crystal & space group & case & functional & remark & volume [Å³ per atom] & measured \\
\hline
K4SiGeP4 & I222 & - & AM05 & - & 27.8 & - \\
V12FeGe3 & Pmmm & - & r²SCAN & - & 13.1 & - \\
MoTeSeF & P2/m & 1/1 SL & PBEsol & doubtful: the cells may differ in a second way, such as a distortion that only some of them made, so their differences needn't come from the stated change & 17.7 & - \\
Sc6P3TeSe2 & C2/m & - & PBEsol & - & 19.7 & - \\
PaSe2BrCl & P-1 & - & r2SCAN+rVV10 & - & 30.1 & - \\
Rb5AuBi2 & R-3m & - & r2SCAN+rVV10 & - & 41.6 & - \\
AlNiPt2 & P4/mmm & - & PBEsol & - & 13.4 & - \\
Zr2OS & P6_3/mmc & - & MACE-MPA-0 (machine-learned potential) & - & 15.7 & - \\
Fr3CsPt2H4 & Amm2 & - & LDA & - & 24.2 & - \\
AgTiVO5 & C2/c & - & r²SCAN & - & 12.6 & - \\
CaIrO3-type Al2O3 & Cmcm & - & r²SCAN & - & 8.2 & Al2O3 (R-3c): volume 8.47 Å³/atom (300 K, diffraction) \\
K3Ag2CrF9 & P-3m1 & - & r2SCAN+U & - & 15.7 & - \\
CaIn2Bi & P4/mmm & - & r2SCAN+rVV10 & - & 27.4 & - \\
In4Te3Se & P2/c & - & r2SCAN+rVV10 & - & 28.4 & - \\
SnBi4S7 & P-3m1 & - & r2SCAN+rVV10 & - & 25.8 & - \\
ScCoRh2B & P4/mmm & - & r²SCAN & - & 13.0 & - \\